As measured, Ba2CdAs2 (Cmc21) has a volume of 32.18 Å³/atom (150 K, diffraction). We ran PET-OMat-S (machine-learned potential) on Ba<sub>2</sub>CdAs<sub>2</sub> in Ibam and found that its volume is 33.7 Å³/atom.
When Ni<sub>2</sub>IrZnB in P4/mmm is calculated with r2SCAN, the states at the Fermi level is 0.13 per eV per atom.
When Ag<sub>6</sub>In<sub>5</sub>Ga in Immm is calculated with r2SCAN, the nearest neighbours (In–Ga) is 2.95 Å and the nearest neighbours (Ag–In) is 2.98 Å.
We ran SevenNet-l3i5 (machine-learned potential) on ZnSiSe<sub>3</sub> in R-3 and found that its lowest optical phonon at the zone centre (negative if imaginary) is 42.13 cm⁻¹.
We ran HSE06+SOC on In<sub>0.875</sub>Ga<sub>0.125</sub>As/Al<sub>0.25</sub>Ga<sub>0.75</sub>Sb on GaSb(001) and found that its electron barrier from the first layer into the second is 1.09 eV, its hole barrier from the first layer into the second is -0.424 eV, its computed first layer's gap is 0.218 eV and its computed second layer's gap is 0.880 eV.
We ran PBEsol on AuInAg<sub>2</sub> in P4/mmm and found that its lowest optical phonon at the zone centre (negative if imaginary) is 66.82 cm⁻¹.
When La<sub>3</sub>Ni<sub>2</sub>Cu<sub>2</sub>Ge<sub>2</sub>Si<sub>2</sub> in Immm is calculated with r2SCAN, the absorption of a small sphere in water (400 to 700 nm) is 18 μm²/μm³ and the absorption of a small sphere in water (700 to 1350 nm) is 7.2 μm²/μm³.
We ran r2SCAN+rVV10 on amorphous Al78Mg22 oxide (remark: a learned potential made the glass; this method failed its lab check; its conductivities tend to be low) and found that its Allen-Feldman thermal conductivity (600 K) is 1.84 W/(m K).
When a cubic CuCl (110)/cubic AlP (110) heterostructure is calculated with r2SCAN+rVV10 with HSE06 band edges (remark: this method missed its lab check), the valence offset (film less substrate) is 0.01 eV and the conduction offset (film less substrate) is 0.11 eV.
We ran r2SCAN+rVV10 on Tl₂OsI₂Br₄ in C2/m, no. 12 and found that its mean Bader charge (Tl) is 0.68 e, its mean Bader charge (Os) is 0.96 e, its mean Bader charge (I) is -0.30 e and its mean Bader charge (Br) is -0.43 e.
In experiments on BaFeSi4O10 (P4/ncc), the volume is 14.19 Å³/atom (diffraction). When gillespite (BaFeSi<sub>4</sub>O<sub>10</sub>) is calculated with RPBE, the volume is 15.3 Å³/atom.
When Sr<sub>2</sub>As<sub>6</sub>O<sub>11</sub> in P1 is calculated with r2SCAN, the distance to the next valence band is 0.28 eV.
We ran r2SCAN+U on NaNiIrF<sub>6</sub> in P-31c and found that its formation energy is -2.15 eV/atom.
When La<sub>2</sub>Y<sub>9</sub>Sc in P4/mmm is calculated with r2SCAN, the computed band gap is 0.00 eV.
We ran r2SCAN on a F dopant on an O site paired with a Si monovacancy in quartz (silica) in P3<sub>2</sub>21 (remark: the host may rearrange around v_Si(-2)) and found that its binding energy (positive if they attract) (F_O(+1) + v_Si(-2) → F_O–v_Si(-1)) is 5.13 eV.
When AgTcCl5 in P-1 is calculated with r2SCAN+rVV10, the hole density of states mass is 4.4 m_e, the effective density of valence states at 300 K is 2.3e+20 per cm³ and the distance to the next valence band of its spin is 0.03 eV.
When HfSn<sub>3</sub>SSe<sub>7</sub> in P3m1 ((0001) plane strained biaxially by -2.4%) is calculated with rVV10, the lowest optical phonon at the zone centre (negative if imaginary) is 14.49 cm⁻¹.
We ran HSE06 on a Si monovacancy paired with a Si monovacancy in 4H-silicon carbide (remark: v_Si–v_Si(-3) can rearrange into a lower defect; the host may rearrange around v_Si–v_Si(-3); v_Si can rearrange into a lower defect) and found that its binding energy (positive if they attract) (v_Si(-2) + v_Si(-1) → v_Si–v_Si(-3)) is -0.84 eV.
We ran r2SCAN+rVV10 shifted to the HSE06 gap on C<sub>2</sub>H<sub>7</sub>CuNO<sub>6</sub>P<sub>2</sub> in P2<sub>1</sub>/c and found that its onset of direct absorption at 1 per μm is 4.47 eV, its computed onset above band gap is 0.07 eV, its onset of direct absorption at 10 per μm is 5.90 eV, its direct absorption at 589 nm is 0.00 per μm and its efficiency of an ideal solar cell 0.5 μm thick by direct absorption is 0.0 %.
We ran r2SCAN+rVV10 on KOsP in P4/nmm and found that its plasma frequency is 2.92 eV, its rms Fermi velocity is 4.62 ×10⁵ m/s, its resistivity times mean free path is 29.4 ×10⁻¹⁶ Ω m², its lowest plasma frequency is 1.04 eV, its highest plasma frequency is 3.50 eV and its resistivity times mean free path along best axis is 21.2 ×10⁻¹⁶ Ω m².
When Mn<sub>2</sub>Pt<sub>5</sub>Ge in Pbam is calculated with r2SCAN, the mean Bader charge (Mn) is 1.09 e, the mean Bader charge (Pt) is -0.57 e and the mean Bader charge (Ge) is 0.66 e.
We ran r2SCAN+rVV10 on K<sub>2</sub>LiLuSb<sub>2</sub> in Ibam and found that its mean Bader charge (K) is 0.76 e, its mean Bader charge (Li) is 0.87 e, its mean Bader charge (Lu) is 1.55 e and its mean Bader charge (Sb) is -1.97 e.
When a cubic KCl (110)/chalcopyrite CuInTe<sub>2</sub> (110) heterostructure, lattice match 2 is calculated with r2SCAN+rVV10 with HSE06 band edges, the valence offset (film less substrate) is -3.84 eV and the conduction offset (film less substrate) is 1.92 eV.
When Ba<sub>3</sub>CaTiWO<sub>9</sub> in P6<sub>3</sub>mc is calculated with r2SCAN, the gap slope with pressure is -5.2 meV/GPa, the computed gap slope with log volume is 0.56 eV, the computed least direct gap slope with log volume is 0.56 eV and the hydrostatic bulk modulus is 107 GPa.
We ran PBEsol on TaW in P2<sub>1</sub>/m and found that its resistivity at 300 K is 7.1 μΩ cm.
When SrPdSn<sub>2</sub> in Cmcm is calculated with r2SCAN, the absorption of a small sphere in water (400 to 700 nm) is 16 μm²/μm³ and the absorption of a small sphere in water (700 to 1350 nm) is 9.1 μm²/μm³.
We ran r2SCAN on Ba<sub>4</sub>Ta<sub>2</sub>O<sub>9</sub> in P-3c1 and found that its mean Bader charge (Ba) is 1.58 e, its mean Bader charge (Ta) is 2.95 e and its mean Bader charge (O) is -1.36 e.
In the lab, ZnO (wurtzite, P63mc) shows a formation enthalpy of -350.5 kJ/mol (298.15 K). When h-BN-type zinc oxide is calculated with r2SCAN, the formation energy is -1.58 eV/atom.
When Na<sub>4</sub>Ce<sub>3</sub>YS<sub>8</sub> in R-3m is calculated with r2SCAN, the electron density of states mass is 0.77 m_e, the effective density of conduction states at 300 K is 1.7e+19 per cm³, the distance to the next conduction band of its spin is 0.02 eV, the distance to the conduction bottom of the other spin is 0.14 eV, the hole density of states mass is 23 m_e and the effective density of valence states at 300 K is 2.8e+21 per cm³.
When a Mo dopant on a Te site in a-TeO<sub>2</sub> (arithmetic mean over sites) is calculated with HSE06 (remark: this method missed its lab check; a learned potential made the glass; only 2 of 6 sites gave a value), the vertical level above valence band (charge 0 to -1) is 3.90 eV and the vertical level below conduction band (charge 0 to -1) is 0.05 eV.
When Cu<sub>2</sub>InGaS<sub>4</sub> in I-4 is calculated with r2SCAN, the lattice constant a is 5.416 Å, the lattice constant c is 10.84 Å, the density is 4.595 g/cm³ and the mean distance to the nearest neighbour is 2.323 Å.
When Sc4SnC2Se in P-6m2 is calculated with MACE-MPA-0 (machine-learned potential) (remark: without LO-TO splitting), the highest zone-center phonon is 471 cm-1.